Calculated properties

HgSn3SbP(010) (#11) (4.0 Å slab) was studied in DFT (PBEsol), where its surface electron affinity equals 4.3 eV.

A Cr interstitial (Cr_{i}) in C-type scandium oxide (Δμ at the growth limit of lowest defect ΔHf) was studied in r²SCAN with HSE06 band edges (remark: further charges may be stable), where its formation energy with Fermi level at valence band top (charge +6) equals -6.86 eV, its formation energy with Fermi level at valence band top (charge +5) equals -7.39 eV, its formation energy with Fermi level at valence band top (charge +4) equals -7.34 eV, its formation energy with Fermi level at valence band top (charge +3) equals -6.78 eV, its formation energy with Fermi level at valence band top (charge +1) equals -0.11 eV and its formation energy with Fermi level at valence band top (charge 0) equals 4.55 eV.

Within r²SCAN with HSE06 band edges, a Pt antisite on the Sn site (PtSn) in Ca2PtSnO6 (#14) is found to have a zero phonon line (hole capture at charge -1) of 2.37 eV, a relaxation energy (hole capture at charge -1) of 0.35 eV, a mean phonon energy (hole capture at charge -1) of 55 meV, a lower bound on the Huang Rhys factor (hole capture at charge -1) of 6.4, a classical barrier to nonradiative capture (hole capture at charge -1) of 2.87 eV and an emission peak if radiative (hole capture at charge -1) of 2.01 eV.

Within r2SCAN meta-GGA, Ca6Pb2NCl (#225) is found to have a r2SCAN gap without the coupling of 0.31 eV.

Within r2SCAN meta-GGA, Hf2TcZn (Fm-3m) is found to have a density of 12.32 g/cm³, an energy above competing phases of 78 meV/atom, a cohesive energy of 5.53 eV/atom and a states at Fermi level of 0.46 per eV per atom.

Electrons in the conduction band of ordered Ga0.5Al1.5O3 (#2) was studied in r²SCAN with spin–orbit coupling, where its Seebeck coefficient at 600 K (doping 1e+18 per cm³) equals -459 μV/K, its Seebeck coefficient at 600 K (doping 1e+19 per cm³) equals -265 μV/K and its Seebeck coefficient at 600 K (doping 1e+20 per cm³) equals -101 μV/K.

Within r2SCAN meta-GGA, ZnGeN2 (I-42d) is found to have a rms displacement at 298 K (Zn, c) of 0.074 Å, a rms displacement at 298 K (Zn, perpendicular to c) of 0.068 Å, a rms displacement at 298 K (Ge, c) of 0.055 Å, a rms displacement at 298 K (Ge, perpendicular to c) of 0.055 Å, a rms displacement at 298 K (N, c) of 0.065 Å and a rms displacement at 298 K (N, perpendicular to c) of 0.063 Å.

Rb2MoBr5I (#107) was studied in DFT-LDA, where its density of states within about 0.2 eV of the Fermi level equals 0.612 states/eV per atom, its spin polarisation near the Fermi level equals 100 % and its largest spin moment on one atom equals 1.610 μB.

Sr2Cu8Fe6O15 (C2) was studied in r²SCAN+U, where its formation energy equals -1.4 eV/atom.

Y4Ga3Sn (#44) was studied in r2SCAN meta-GGA, where its plasma frequency equals 2.50 eV, its rms Fermi velocity equals 3.16 ×10⁵ m/s, its lowest plasma frequency equals 1.65 eV and its highest plasma frequency equals 3.13 eV.

Within HSE06 hybrid DFT, a Co interstitial (Co_{i}) in ferroelectric orthorhombic zirconia is found to have a zero phonon line (electron capture at charge +2) of 2.86 eV, a relaxation energy (electron capture at charge +2) of 1.24 eV, a mean phonon energy (electron capture at charge +2) of 71 meV, a lower bound on the Huang Rhys factor (electron capture at charge +2) of 17.6, a classical barrier to nonradiative capture (electron capture at charge +2) of 0.53 eV and an emission peak if radiative (electron capture at charge +2) of 1.62 eV.

Within r²SCAN+rVV10, NH4AlF4 (P42/mbc) is found to have an energy above hull of 0.0 meV/atom, a cohesive energy of 4.32 eV/atom and a density of 2.53 g/cm³.

Within r²SCAN+rVV10 shifted to the HSE06 gap, RbLiPuS3 (P21/m) is found to have a theoretical onset above band gap of 0.09 eV, an onset of direct absorption at 10 per μm of 2.63 eV, a direct absorption at 589 nm of 7.4 per μm and an efficiency of an ideal solar cell 0.5 μm thick by direct absorption of 24.9 %.

Mg2CoN2 (#12) was studied in r2SCAN meta-GGA, where its electron mass (along a) equals 1.6 m_e, its electron mass (along b) equals 3.5 m_e and its electron mass (normal to the ab plane) equals 6.9 m_e.

a-Si–Al–Y–O–N (33.3 at.% Si, 4.9 at.% Al, 2.9 at.% Y, 20 at.% O and 38.9 at.% N) was studied in r²SCAN+rVV10 (remark: a learned potential made the glass), where its electronic dielectric constant equals 3.63 and its static dielectric constant equals 8.26.

Within r2SCAN meta-GGA, MoB (Pnma) is found to have a formation energy of -0.5 eV/atom. Measurements on MoB (phase not stated) find a formation enthalpy of -88 kJ/mol.

cesium hexafluorobismuthate (CsBiF6) (#148) was studied in r2SCAN meta-GGA, where its highest polar longitudinal frequency equals 578 cm-1.

K2MnI4 (P21/m) was studied in r²SCAN+U+rVV10, where its electrons per atom (filled shells, K 3p) equals 6.0, its band centre from the valence band top (filled shells, K 3p) equals -12.96 eV, its electrons per atom (filled shells, Mn 3d) equals 5.3, its band centre from the valence band top (filled shells, Mn 3d) equals -3.48 eV, its electrons per atom (filled shells, I 5p) equals 5.6 and its band centre from the valence band top (filled shells, I 5p) equals -1.28 eV.

La2Mg4CuAu (Amm2) was studied in r2SCAN meta-GGA, where its electrons per atom (filled shells, Au 5d) equals 9.7 and its band centre from the Fermi level (filled shells, Au 5d) equals -5.31 eV.

Within HSE06 hybrid DFT, CaGeSi (#10) is found to have a theoretical band gap of 0.0 eV.

fergusonite YNbO4 (C2/c) was studied in r2SCAN meta-GGA, where its theoretical band gap equals 4.1 eV. When it is measured, the band gap is 4.55 eV (monoclinic fergusonite, powder, UV-vis diffuse reflectance).

Within r2SCAN meta-GGA, BaAg3Sn (#107) is found to have an absorption of a small sphere in water (400 to 700 nm) of 23 μm²/μm³ and an absorption of a small sphere in water (700 to 1350 nm) of 5.8 μm²/μm³.

Within r²SCAN+rVV10 with HSE06 band edges, the Pd(100)/Cs2HgO2(110) interface, coincidence cell 2 (remark: this method failed a lab check: a barrier's change between two metals on one substrate) is found to have an electron barrier of 1.05 eV and a hole barrier of 2.36 eV.

Ba2CuF6 (#64) was studied in r2SCAN meta-GGA, where its site moments (Cu) equals 0.76 μB.